DFT results

tetragonal MoPtNi$_{2}$(100) surface (space group I$\bar{4}$m2, no. 119), 7.3 Å thick layer
functional: PBEsol+DMFT
electronic heat capacity coefficient γ: 9.604 mJ/(mol K²)

trigonal Sc$_{4}$Ga$_{2}$CN (space group P$\bar{3}$m1, no. 164)
functional: r2SCAN
energy above hull: 97 meV/atom
cohesive energy: 5.26 eV/atom
states at Fermi level: 0.41 per eV per atom
unenhanced Sommerfeld coefficient: 7.76 mJ/(mol K²)
density: 4.36 g/cm³

monoclinic Ca$_{2}$YHfP$_{4}$ (space group P2/m, no. 10)
functional: r2SCAN
energy above hull: 85 meV/atom
cohesive energy: 4.96 eV/atom
states at Fermi level: 0.33 per eV per atom
unenhanced Sommerfeld coefficient: 6.32 mJ/(mol K²)
density: 4.37 g/cm³
formation energy with spin-orbit coupling: -1.430 eV/atom

tetragonal TiRh$_{6}$Al (space group P4/mmm, no. 123)
functional: r2SCAN
energy above hull: 42 meV/atom
cohesive energy: 5.71 eV/atom
states at Fermi level: 0.80 per eV per atom
unenhanced Sommerfeld coefficient: 15.04 mJ/(mol K²)
density: 10.41 g/cm³

Heusler Co$_{2}$ZrAl
functional: r2SCAN
isochoric heat capacity (50 K): 13.2 J/(mol K)
isochoric heat capacity (100 K): 48.4 J/(mol K)
isochoric heat capacity (200 K): 80.8 J/(mol K)
isochoric heat capacity (298 K): 90.4 J/(mol K)
isochoric heat capacity (600 K): 97.2 J/(mol K)
isochoric heat capacity (1000 K): 98.8 J/(mol K)

tetragonal CaFe$_{2}$As$_{2}$ (space group I4/mmm, no. 139)
functional: PBEsol+DMFT at 600 K with a fixed double counting
magnetic ions' share of the states at the poorer edge of the gap by DMFT, taken as 0 if there is no gap or a wide band sets it: 0.00 %
electronic heat capacity coefficient by DMFT: 35.5 mJ/(mol K²)
experiment: Sommerfeld coefficient 5.4 mJ/(mol K²) (single crystal, relaxation calorimetry)

rhombohedral Sr$_{3}$GdRhO$_{6}$ (space group R$\bar{3}$c, no. 167)
functional: r2SCAN
isochoric heat capacity (50 K): 42 J/(mol K)
isochoric heat capacity (100 K): 111 J/(mol K)
isochoric heat capacity (200 K): 194 J/(mol K)
isochoric heat capacity (298 K): 230 J/(mol K)
isochoric heat capacity (600 K): 262 J/(mol K)
isochoric heat capacity (1000 K): 270 J/(mol K)

tetragonal WCo$_{3}$ (space group I4/mmm, no. 139)
functional: PBEsol+DMFT
electronic heat capacity coefficient γ: 24.656 mJ/(mol K²)

LiTi$_{2}$O$_{4}$ spinel
functional: PBEsol+DMFT at 600 K, paramagnetic
mass enhancement by DMFT: 1.46
electronic heat capacity coefficient γ by DMFT, per formula unit: 13.2 mJ/(mol K²)
instantaneous local moment by DMFT: 1.25 μB
lasting local moment by DMFT: 0.20 μB
paramagnet's gap by DMFT: 0.0 eV
experiment: Sommerfeld coefficient 19.18 mJ/(mol K²) (from 8 to 20 K, from the heat capacity, on a polycrystal)

tetragonal Ir$_{10}$NiAg (space group I4/mmm, no. 139)
functional: PBEsol+DMFT
electronic heat capacity coefficient γ: 30.23 mJ/(mol K²)

tetragonal CaMn$_{2}$Si$_{2}$N (space group I4/mmm, no. 139)
functional: PBEsol+DMFT
remark: not the ground state
electronic heat capacity coefficient γ: 107.64 mJ/(mol K²)

Fe$_{0.65}$Zr$_{0.08}$Ga$_{0.06}$P$_{0.21}$ metallic glass
functional: r2SCAN
remark: a learned potential made the glass
vibrational entropy at 300 K: 3.48 k_B per atom
zero-point energy: 39.0 meV/atom

hexagonal YNiAs (space group P6$_{3}$/mmc, no. 194)
functional: PBEsol+DMFT
electronic heat capacity coefficient γ: 3.048 mJ/(mol K²)

MoO$_{2}$, (110) thin film, about 10 Å thick, with sulfur in place of the outermost oxygen
functional: PBEsol+DMFT
electronic heat capacity coefficient γ: 3.828 mJ/(mol K²)

Co$_{0.84}$Hf$_{0.16}$ metallic glass
functional: r2SCAN
remark: a learned potential made the glass; some cells are partly ordered
vibrational entropy at 300 K: 3.85 k_B per atom
zero-point energy: 33.4 meV/atom

triclinic CuMg$_{2}$(PO$_{4}$)$_{2}$ (space group P$\bar{1}$, no. 2)
functional: r2SCAN
vibrational entropy (50 K): 8 J/(mol K)
vibrational entropy (100 K): 40 J/(mol K)
vibrational entropy (200 K): 120 J/(mol K)
vibrational entropy (298 K): 194 J/(mol K)
vibrational entropy (600 K): 368 J/(mol K)
vibrational entropy (1000 K): 519 J/(mol K)